Simulation summary

compound	space group	case	functional	remark	highest zone-center phonon [cm-1]	experimental value
BiO2SSc	P4mm	-	PBEsol	without LO-TO splitting	533	-
B2GdLi3O6	P21/c	-	r2SCAN	without LO-TO splitting	1380	-
AgGeMn2Te4	I-42m	-	r2SCAN+rVV10	without LO-TO splitting	194	-
Ti6N	P-31m	+1.5% biaxial strain in the (0001) plane, other dimensions held	r2SCAN	without LO-TO splitting	536	-
ZnS	P63mc	-	PBEsol	without LO-TO splitting	339	ZnS (F-43m): highest zone-centre phonon = 277 cm⁻¹ (Raman scattering at room temperature)
Co2O6Sr3	C2/c	-	r2SCAN+U	has imaginary modes; without LO-TO splitting	621	-
Cl3Cs2Tl	Immm	-	r2SCAN	without LO-TO splitting	129	-
Bi2O6S	C2/c	-	r2SCAN	without LO-TO splitting	1123	-
GaLa3Zn2	P4/mmm	+1.5% biaxial strain in the (100) plane, other dimensions held	r2SCAN	without LO-TO splitting	112	-
C4H4N6S2	C2/c	at 2 GPa	r2SCAN+D3(BJ)	without LO-TO splitting	3265	-
SiV2	I4/mcm	on the lattice of Mo2Si	r2SCAN	without LO-TO splitting	465	-
elpasolite cesium sodium iron chloride	-	-	r2SCAN+U+rVV10, harmonic	without LO-TO splitting	297	highest zone-centre phonon = 299.7 cm⁻¹ (single crystal, 110 K, polarised Raman scattering)
AlCu2Mn	Fm-3m	on the lattice of MnNi2Al	MACE-MPA-0 (machine-learned potential)	without LO-TO splitting	319	-
MnSc2TiO6	R3	-	r2SCAN+U	without LO-TO splitting	667	-
AsGa4PSb2	R3m	at 4.5 GPa	SevenNet-l3i5 (machine-learned potential)	without LO-TO splitting	363	-
Al17O21N3	P1	-	r2SCAN	without LO-TO splitting	924	-
AgCsF6Ge	P312	-	PBEsol+D3	without LO-TO splitting	575	-
zinc blende gallium(III) antimonide	F-43m	+2.4% shear strain between [001] and [110]	PBEsol	without LO-TO splitting	222	unstrained GaSb (zinc blende, F-43m): highest zone-centre phonon = 225.6 cm⁻¹ (Raman scattering)
Be2ScWS3O3	P1	-	r2SCAN	without LO-TO splitting	812	-
Cr3Ti5	P4/mmm	-	PET-OMat-S (machine-learned potential)	without LO-TO splitting	264	-
In2NOSc4Zr2	I4/mmm	-	PET-OMat-S (machine-learned potential)	without LO-TO splitting	505	-
CrPSe3S	C2/m	-	r2SCAN+rVV10	without LO-TO splitting	501	-
B2 MoW	-	-	r2SCAN	without LO-TO splitting	188	-
Ba2RuIrO6	R-3m	-	r2SCAN	has imaginary modes; without LO-TO splitting	694	-